Simulation summary

Task: estimate the r2SCAN result for FeZr3N (Cmcm).
Answer: mean atomic volume 16.4 Å³ per atom

Q: What does LDA give for Ni2IrGe2Si (P4mm)?
A: The mean atomic volume is 13.3 Å³ per atom.

Q: What does r2SCAN give for Ca2MgPd13Si2 (R3m)?
A: The mean atomic volume is 16.6 Å³ per atom.

Q: What does r²SCAN+rVV10 give for RhTl2LiCl6 (P-3m1)?
A: The mean atomic volume is 23.7 Å³ per atom.

Q: What does r2SCAN give for Cu3PtY2La2 (Pmm2) (Pmm2 order with 25% unlike pairs)?
A: The mean atomic volume is 23.5 Å³ per atom.

Task: estimate the HSE06 result for TiAlAcSrO6 (P4/nmm).
Answer: mean atomic volume 11.6 Å³ per atom

Task: estimate the r²SCAN+rVV10 result for In2TlRbI6 (R3).
Answer: mean atomic volume 43.1 Å³ per atom

Q: What does r²SCAN+rVV10 give for BaS6 (Pbca)?
A: The mean atomic volume is 25.1 Å³ per atom.

Task: estimate the PET-OMAD-S (machine-learned potential) result for A15 RhNb3.
Answer: mean atomic volume 16.7 Å³ per atom
Measurements on it find a volume of 16.73 Å³/atom (diffraction).

Task: estimate the r²SCAN+rVV10 result for GaPBr (R-3m).
Answer: mean atomic volume 24.8 Å³ per atom

Q: What does r²SCAN+rVV10 give for Bi2OS2 (P4/nmm)?
A: The mean atomic volume is 21.7 Å³ per atom.

Q: What does r2SCAN give for CoRh4Ru3 (Amm2)?
A: The mean atomic volume is 13.4 Å³ per atom.

Task: estimate the LDA result for ZnRuBaGe2 (I-4m2).
Answer: mean atomic volume 20.4 Å³ per atom

Task: estimate the r²SCAN+U result for CoZnP2O7 (C2).
Answer: mean atomic volume 10.8 Å³ per atom
When CoZnP2O7 (P21/c) is measured, the volume is 10.92 Å³/atom (294 K, diffraction).

Task: estimate the r²SCAN+U+rVV10 result for Ge2VF8 (P-1).
Answer: mean atomic volume 14.8 Å³ per atom

Task: estimate the r2SCAN result for In2Zr3Te6 (C2/m) (no spin).
Answer: mean atomic volume 31.7 Å³ per atom